crystal; symmetry; case; functional; Voigt–Reuss–Hill shear modulus [GPa]; Hill-averaged Young's modulus [GPa]; elastic stiffness constant C11 [GPa]; elastic stiffness constant C12 [GPa]; elastic stiffness constant C44 [GPa]; observed
perovskite KZnF3; Pm-3m; at 3 GPa; DFT-PBEsol; 40.16; 105.5; 162.7; 60.38; 34.14; "KZnF3 (Pm-3m) at ambient pressure: C11 134.5 GPa, C12 52.7 GPa, C44 38.1 GPa; KZnF3 (cubic perovskite, Pm-3m) at ambient pressure: shear modulus 39.2 GPa (295 K, Hill average of measured single-crystal elastic constants, ultrasonic pulse)"